Calculated properties

graphite (C) [P6_3/mmc] by r2SCAN+D3 → D_calc 2.27 g/cm³, energy above the lowest-energy combination of other phases 0 meV per atom, density of states at the Fermi level 0.00 per eV per atom [measured: density 2.25 g/cm³ (hexagonal, 293 K)]
cubic In4FeLiO8 [F-43m] by r2SCAN+U → D_calc 6.12 g/cm³
trigonal AlTbGeTe [P3m1] by GGA-PBEsol → D_calc 6.19 g/cm³, density of states at the Fermi level 0.03 per eV per atom
monoclinic HgCs2Te2 [C2/m] by GGA-PBE → D_calc 4.11 g/cm³, cohesive energy 2.09 eV/atom
orthorhombic Sr2BC3N3 [Cmc2_1] by r²SCAN → D_calc 2.92 g/cm³, energy above the lowest-energy combination of other phases 477 meV per atom, cohesive energy 5.61 eV/atom
ZrB6 [Pm-3m] by GGA-PBE → D_calc 3.90 g/cm³, energy above the lowest-energy combination of other phases 413 meV per atom, cohesive energy 6.27 eV/atom, density of states at the Fermi level 0.26 per eV per atom
CaPbF4 [P4/mmm] by r²SCAN → D_calc 5.84 g/cm³, cohesive energy 4.78 eV/atom
hexagonal MoMgB4 [P6/mmm] by r²SCAN → D_calc 5.00 g/cm³, energy above the lowest-energy combination of other phases 33 meV per atom, cohesive energy 5.67 eV/atom, density of states at the Fermi level 0.16 per eV per atom
YNiIn [P-62m] by r²SCAN → D_calc 7.26 g/cm³, energy above the lowest-energy combination of other phases 3 meV per atom, cohesive energy 4.27 eV/atom, density of states at the Fermi level 0.88 per eV per atom
GdAuSi [P63/mmc] by r²SCAN → D_calc 9.98 g/cm³, cohesive energy 4.92 eV/atom, density of states at the Fermi level 0.34 per eV per atom
trigonal LiInTe2O6 [P3] by r²SCAN → D_calc 5.04 g/cm³, energy above the lowest-energy combination of other phases 54 meV per atom, cohesive energy 4.00 eV/atom
tetragonal Al2MgS4 [I-4] by GGA-PBE → D_calc 2.17 g/cm³, energy above the lowest-energy combination of other phases 6 meV per atom, cohesive energy 4.14 eV/atom
BaYbNi2P2 [P-3m1] by r²SCAN → D_calc 7.06 g/cm³, cohesive energy 4.37 eV/atom, density of states at the Fermi level 0.967 per eV per atom
ThOTe [P4/nmm] by r2SCAN+rVV10 → D_calc 9.58 g/cm³, cohesive energy 6.86 eV/atom [measured: density 9.72 g/cm³ (PbFCl type, X-ray density, X-ray diffraction)]
AgAlCl4 [Pc] by r2SCAN+rVV10 → D_calc 2.94 g/cm³, energy above the lowest-energy combination of other phases 8 meV per atom, cohesive energy 3.48 eV/atom
monoclinic Mn4Cu5F18 [P2_1/c] by r²SCAN → D_calc 4.47 g/cm³, energy above the lowest-energy combination of other phases 1 meV per atom, cohesive energy 4.10 eV/atom
Tb4Nb2O11 [P1] by GGA-PBE → D_calc 7.12 g/cm³
MgCN2 [R-3m] by GGA-PBEsol → D_calc 2.467 g/cm³, average nearest-neighbor distance 1.471 Å, a-axis lattice constant 3.255 Å, c lattice constant 14.15 Å, mean Mg-site bond distance (CN = 6) 2.192 Å [measured: a = 3.273, c = 14.128 Å (powder X-ray diffraction)]
orthorhombic RhBiS [Pca2_1] by r2SCAN+D4 → D_calc 9.74 g/cm³, energy above the lowest-energy combination of other phases 26 meV per atom [measured: RhBiS (pyrite-type derivative, P213): density 9.88 g/cm³ (298 K, X-ray density)]
rhombohedral Be2B6N7 [R-3m] by r²SCAN → D_calc 3.24 g/cm³, energy above the lowest-energy combination of other phases 189 meV per atom, cohesive energy 6.34 eV/atom, density of states at the Fermi level 0.06 per eV per atom
LiBiTe2 [R-3m] by r2SCAN+rVV10 → D_calc 6.68 g/cm³, energy above the lowest-energy combination of other phases 6 meV per atom, cohesive energy 2.90 eV/atom
monoclinic K2GeSi [C2/c] by r²SCAN → D_calc 2.32 g/cm³, energy above the lowest-energy combination of other phases 13 meV per atom, cohesive energy 2.77 eV/atom
triclinic ReRbO2Cl4 [P1] by r2SCAN+rVV10 → D_calc 3.96 g/cm³, energy above the lowest-energy combination of other phases 7 meV per atom, cohesive energy 3.93 eV/atom
Hg2Ru2O7 [Fd-3m] by r²SCAN → D_calc 8.89 g/cm³, energy above the lowest-energy combination of other phases -59 meV per atom, cohesive energy 3.90 eV/atom